Computed values

When Cu2MgSn in #123 is calculated with LDA, the V/N is 15.3 Å^3/atom.
When Mg2Pd8Te in #71 is calculated with r²SCAN, the V/N is 16.4 Å^3/atom.
We ran r²SCAN on Na2TaW5N8 in Pmmn and found that its V/N is 10.5 Å^3/atom.
We ran r²SCAN on Al2MgSr in #63 and found that its V/N is 25.0 Å^3/atom.
We ran r²SCAN+U on Ca3Mn8O16Sr in #6 and found that its V/N is 11.2 Å^3/atom.
We ran r²SCAN+rVV10 on AsLa3S2 in #71 and found that its V/N is 26.6 Å^3/atom.
When C8CsP4Se8Ta16 in #156 is calculated with r²SCAN, the V/N is 18.3 Å^3/atom.
Experiment gives EuS (Fm-3m) a volume of 26.58 Å³/atom (diffraction). We ran PBE+D3 on rock-salt EuS in #225 and found that its V/N is 23.9 Å^3/atom.
When IrPt14Rh in #38 is calculated with r²SCAN, the V/N is 15.2 Å^3/atom.
When As2Li3Y in #164 is calculated with PBE0, the V/N is 17.3 Å^3/atom.
When BaCrSe3 in C2221 is calculated with r²SCAN+rVV10, the V/N is 24.8 Å^3/atom.
In experiments on C10H6N2O4 (P-1) at ambient pressure, the volume is 10.78 Å³/atom (diffraction). We ran PET-OMat-S+D3(BJ) (machine-learned potential) on C10H6N2O4 in #2 (at 3 GPa) and found that its V/N is 8.5 Å^3/atom.
We ran r²SCAN on CsKNa2Te2 in #99 and found that its V/N is 38.2 Å^3/atom.
When BeGeLi2O4 in #7 is calculated with r²SCAN+rVV10, the V/N is 9.2 Å^3/atom.
We ran r²SCAN on F12Hg3KRb4 in #229 and found that its V/N is 19.2 Å^3/atom.
When Hf3Rh4Y in #166 is calculated with r²SCAN, the V/N is 18.6 Å^3/atom.